Simulation summary

Crystal & Space group & Case & Theory & Remark & Result & measured \\
\hline
orthorhombic GaLi₃P₂ & Ibam, No. 72 & - & DFT-r2SCAN & - & ΔE_hull 78 meV/atom; atomization energy per atom 3.06 eV/atom; density ρ 2.56 g cm⁻³ & GaLi3P2 (fluorite type): density = 2.48 g/cm³ \\
orthorhombic ordered Mg₀.₆Zn₀.₄O & Immm, No. 71 & - & HSE06+BSE & - & E_b^exc of the direct-exciton ground state 0.501 eV; 589 nm refractive index with excitonic contributions included 1.905 & - \\
orthorhombic In₂YZr & Pmmm, No. 47 & - & DFT-r2SCAN & - & electric field gradient (EFG) V_zz at indium nuclei -14.2 ×10²¹ V/m²; (V_xx − V_yy)/V_zz at the In site 0.02; abs(C_Q) for In 266 MHz; max. NQR freq. (In) 44.3 MHz & - \\
cubic Li₃TaTe₄ & P4̄3m, No. 215 & - & r²SCAN+rVV10 & with most of the surface rearranged & weighted surface energy of the Wulff shape 0.28 J/m^2; Wulff area fraction of the main facet family 53 %; flatness of the minimum-surface-energy crystal shape 1; elongation of the equilibrium morphology 1; sphericity of the equilibrium crystal shape 0.93; energy of formation of a 5 nm nanocrystal -0.659 eV/atom & - \\
(InₓGa₁₋ₓ)₂O₃ (x = 0.75) & R3̄c, No. 167 & chemically disordered alloy & DFT-r2SCAN & - & alloy mixing energy E_mix 32.2 meV/atom; alloy interaction parameter 0.429 eV per shared site; density ρ 7.08 g cm⁻³; relative volume of mixing ΔV_mix/V_Vegard 0.4 % & - \\
monoclinic As₄HfNiPd₃Ti₂ & Pm, No. 6 & - & DFT-r2SCAN & - & abs(C_Q) for Ni 9.48 MHz; max. NQR freq. (Ni) 5.09 MHz & - \\
monoclinic GeOsSiY & P2₁/m, No. 11 & - & DFT-r2SCAN & - & ε_1 at 633 nm 8.5; absorptive part ε_2 of the complex permittivity for 633 nm light 13 & - \\
CaMgSbI & R-3m & sheet, 2 layers & HSE06+D3 & - & cleavage energy 0.1 J/m^2 & - \\
4H-SiC & P63mc & O on C's site next to O on C's site & DFT-HSE06 & O_C–O_C(+4) may not be converged & metastable (+4/+3) charge transition level above the VBM 1.13 eV; metastable (+4/+3) charge transition level below the CBM 2.01 eV & - \\
1T-titanium ditelluride & P3̄m1, No. 164 & - & optB88-vdW & - & cell volume per atom 27 Å³ per atom & volume = 26.76 Å³/atom (diffraction) \\
ordered Hf₀.₅Zr₀.₅O₂ & Cmmm, No. 65 & hydrogen interstitial (Hᵢ), at the chemical potential limit most favorable to the defect & r²SCAN with HSE06 band edges & further charges may be stable & defect formation energy of the +1 charge state for E_F at the valence band edge -1.94 eV; defect formation energy of the -1 charge state for E_F at the valence band edge 5.98 eV & - \\
monoclinic C₃Ga₃Mn₄Sc₂ & C2/c, No. 15 & - & DFT-r2SCAN & - & electric field gradient (EFG) V_zz at scandium nuclei -1.14 ×10²¹ V/m²; (V_xx − V_yy)/V_zz at the Sc site 0.30; abs(C_Q) for Sc 6.07 MHz; max. NQR freq. (Sc) 1.29 MHz & - \\